Experiment gives Mo5Si3 (W5Si3 type, I4/mcm, Z = 4) a conventional cell volume of 457 Å³.
Experiments find that Fe0.5Mn1.5Nb (alloy, C14, P63/mmc, Z = 4, powder, nominal composition, other phases present, XRD Rietveld) has a conventional cell volume of 164 Å³.
Experiments find that Y2C3 (Pu2C3 type, cubic, I-43d, 40 atoms per cell) has a conventional cell volume of 554 Å³.
Experiment gives AmFe2 (C15 Laves (MgCu2 type), Fd-3m, Z = 8) a conventional cell volume of 389 Å³.
Experiment gives ScZn12 (I4/mmm, 26 atoms per cell, diffraction) a conventional cell volume of 399 Å³.
Experiments find that Hg3Li (Ni3Sn type, P63/mmc, 8 atoms per cell) has a conventional cell volume of 162 Å³.
Experiment gives CeZn5 (hexagonal, P6/mmm, Z = 1) a conventional cell volume of 106 Å³.
Experiments find that K2PdCl4 (tetragonal, P4/mmm, Z = 1) has a conventional cell volume of 203 Å³.
Experiments find that CuCr2Se4 (spinel, Fd-3m, Z = 8) has a conventional cell volume of 1110 Å³.
Experiments find that Nd4In5S13 (Pbam, Z = 2, diffraction) has a conventional cell volume of 993 Å³.
Experiments find that LuOs2 (MgZn2 type (C14), P63/mmc, 12 atoms per cell) has a conventional cell volume of 208 Å³.
Experiments find that Sm2Pd2Pb (P4/mbm, Z = 2, diffraction) has a conventional cell volume of 229 Å³.
Experiments find that LaRh2 (C15 Cu2Mg type, Fd-3m, Z = 8) has a conventional cell volume of 446 Å³.
Experiment gives Cu2HgGeS4 (stannite, I-42m, Z = 2, 300 K) a conventional cell volume of 317 Å³.
Experiment gives BaLiH3 (inverse cubic perovskite, Pm-3m, 5 atoms per cell, 298 K, XRD) a conventional cell volume of 65 Å³.
Experiment gives Zn(H2O)6SiF6 (J6_1 type, R-3, hexagonal axes, 78 atoms per cell) a conventional cell volume of 728 Å³.